Computed values

We ran optB86b-vdW on As2STeSe (No. 10) and found that its computed smallest valence-to-conduction band gap at the same k-point is 0.405 eV.
We ran r2SCAN on Heusler ScPt2Al and found that its formation energy is -1.18 eV/atom.
We ran HSE06 on Nb2ReZn (No. 123) and found that its density of states N(E) averaged over approximately E_F ± 0.2 eV is 0.536 states/eV per atom, its ⟨v_F⟩ is 4.311 10⁵ m/s, its Voigt–Reuss–Hill shear modulus is 74.77 GPa, its Young's modulus E in the Hill approximation is 199.2 GPa, its C11 is 325.8 GPa and its C12 is 149.6 GPa.
When C16H14CuIN2S3 (No. 2) is calculated with r2SCAN + SOC, the energy separation of the spin-split valence bands is 0.00 meV, the coefficient α of the SOC-induced valence-band spin splitting is 0.00 eV Å, the magnitude of the conduction-band spin splitting is 0.00 meV and the spin-splitting parameter α of the conduction band is 0.00 eV Å.
When TiVFeRu (No. 99) is calculated with r2SCAN, the unscreened free-carrier plasma energy ħω_p is 4.08 eV, the lowest plasmon energy is 12.59 eV, the fraction of incident sunlight absorbed by an opaque specimen is 41 %, the visible light transmittance of a 10 nm film is 14 %, the hyperbolic bandwidth is 0.00 eV and the mean imaginary dielectric constant ε₂ due to interband transitions at wavelengths of 800 to 2500 nm is 39.
We ran r2SCAN+rVV10 on KNiNpSe3 (No. 11) and found that its occupied Np 5f band center relative to the Fermi level is -0.76 eV, its number of electrons in occupied 4p states per Se atom is 4.6 and its occupied Se 4p band center relative to the Fermi level is -2.87 eV.
When La2S3 (dilanthanum trisulfide) (No. 62) is calculated with LDA (remark: doubtful: it includes the strain energy of another functional's geometry), the formation energy is -2.33 eV/atom. In the lab, it shows a formation enthalpy of -2.454 eV per atom.
When Cr on Si's site in α-quartz SiO2 (P3221) (in the growth that favours it most) is calculated with r2SCAN with HSE06 band edges, the formation energy (charge +2, Fermi level at VBM) is -1.33 eV, the formation energy (charge +1, Fermi level at VBM) is -0.73 eV, the formation energy (charge 0, Fermi level at VBM) is 1.38 eV, the formation energy (charge -1, Fermi level at VBM) is 6.44 eV and the formation energy (charge -2, Fermi level at VBM) is 13.97 eV.
When BaCoTeO6 (C2) is calculated with r2SCAN+U and HSE06, the optical dielectric constant is 4.13, the ε_0 − ε_∞ is 7.42, the RI is 2.03, the optical anisotropy Δn is 0.351, the sub-bandgap reflectance is 0.116 and the electronic polarisability is 15.8 Å³ per formula unit.
We ran r2SCAN on La2ZrPt4Ga3 (P-4m2) and found that its Zr NQCC (absolute value) is 29.3 MHz and its highest Zr NQR frequency is 8.80 MHz.
We ran r2SCAN on Sr3MgV2O9 (No. 164) and found that its electron band mass is 1.30 m₀.
When monoclinic thulium sesquioxide is calculated with r2SCAN, the Bader volume averaged over Tm sites is 12.2 Å3 and the Bader volume averaged over O sites is 13.4 Å3.